DFT results

| compound | space group | system | experimental value | method | result |
|---|---|---|---|---|---|
| Zn2Ga3AlO8 | R-3m, no. 166 | - | - | DFT-r2SCAN | unit-cell edge length a 5.874 Å; c lattice constant 14.27 Å; mass density 5.785 g/cc; average distance from each atom to its closest neighbor 1.948 Å |
| PbCd3Se2Te2 | Pm | - | - | DFT-HSE06 | unit-cell edge length a 7.616 Å; b lattice parameter 4.592 Å; c lattice constant 8.378 Å |
| tetragonal SiS2 | I-42d, no. 122 | at 6 GPa | SiS2 (I-42d) at ambient pressure: a = 5.42, c = 8.718 Å (diffraction); SiS2 (Ibam) at ambient pressure: density 2 g/cm³ | DFT-HSE06 | unit-cell edge length a 5.097 Å; c lattice constant 8.865 Å; mass density 2.660 g/cc; average distance from each atom to its closest neighbor 2.111 Å; min. S–1NN distance 2.111 Å; longest center-to-vertex distance in the S coordination polyhedron 2.111 Å |
| Ge2H8N2 | P2_1/c, no. 14 | at 2 GPa | - | HSE06+D3 | unit-cell edge length a 5.187 Å; b lattice parameter 5.954 Å; c lattice constant 8.144 Å; mass density 2.600 g/cc; average distance from each atom to its closest neighbor 1.269 Å; average Ge-site bond length (2 nearest neighbors) 1.524 Å |
| Ni6SiGe | P4/mmm, no. 123 | - | - | DFT-r2SCAN | unit-cell edge length a 3.500 Å; c lattice constant 7.003 Å; mass density 8.769 g/cc; average distance from each atom to its closest neighbor 2.450 Å; min. Si–1NN distance 2.442 Å; longest center-to-vertex distance in the Si coordination polyhedron 2.475 Å |
| SrLaPSe | R3m | - | - | DFT-r2SCAN | unit-cell edge length a 4.363 Å; c lattice constant 21.53 Å; mass density 4.721 g/cc; average distance from each atom to its closest neighbor 3.040 Å; mean Se–neighbor distance (6 nearest neighbors) 3.158 Å |
| NiMo2Si2 | C2/m, no. 12 | -1% [001] uniaxial strain | - | DFT-r2SCAN | unit-cell edge length a 9.619 Å; b lattice parameter 3.552 Å; c lattice constant 8.800 Å; mass density 7.723 g/cc; average distance from each atom to its closest neighbor 2.310 Å; min. Si–1NN distance 2.158 Å |
| CuNb3O8 | P21/c | - | a = 7.536 Å (powder X-ray diffraction, on the paper's own axes) | vdW-DF-cx | unit-cell edge length a 7.491 Å; b lattice parameter 5.051 Å; c lattice constant 15.244 Å; interaxial angle β 107.37 deg |
| Rb2Cu2TiS4 | P4_2/mcm, no. 132 | - | a = 5.605, c = 13.154 Å (153 K, diffraction) | r2SCAN+D4 | unit-cell edge length a 5.566 Å; c lattice constant 13.207 Å |
| HfFe2Al | Fm-3m, no. 225 | - | - | DFT-PBEsol | unit-cell edge length a 5.952 Å; mass density 9.991 g/cc; average distance from each atom to its closest neighbor 2.577 Å; min. Hf–1NN distance 2.577 Å; longest center-to-vertex distance in the Hf coordination polyhedron 2.577 Å |
| CrOCl | Pmmn, no. 59 | - | a = 3.179 Å (on the paper's own axes) | rev-vdW-DF2 | unit-cell edge length a 3.166 Å; b lattice parameter 3.859 Å; c lattice constant 7.745 Å |
| Ca2Au3Zn6 | P31m, no. 157 | - | - | DFT-r2SCAN | unit-cell edge length a 7.714 Å; c lattice constant 4.107 Å |
| Cr2S3Se | P3m1, no. 156 | (0001)-plane biaxial strain: -0.5% | - | r2SCAN+D3(BJ) | unit-cell edge length a 3.058 Å; c lattice constant 12.42 Å; mass density 4.608 g/cc; average distance from each atom to its closest neighbor 2.297 Å; min. Cr–1NN distance 2.270 Å; longest center-to-vertex distance in the Cr coordination polyhedron 2.392 Å |
| hcp Mg | P63/mmc | - | a = 3.2, c = 5.2 Å (hcp, 298 K) | HSEsol | unit-cell edge length a 3.197 Å; c lattice constant 5.091 Å |
| W3ZrS7Te | P3m1, no. 156 | (0001)-plane biaxial strain: +0.8% | - | r2SCAN+D3(BJ) | unit-cell edge length a 3.328 Å; c lattice constant 25.06 Å; mass density 6.870 g/cc; average distance from each atom to its closest neighbor 2.480 Å; min. S–1NN distance 2.420 Å; longest center-to-vertex distance in the S coordination polyhedron 2.520 Å |
| Ba6Ge25 | P4_132, no. 213 | - | a = 14.563 Å (298 K, XRD) | BLYP | unit-cell edge length a 15.243 Å |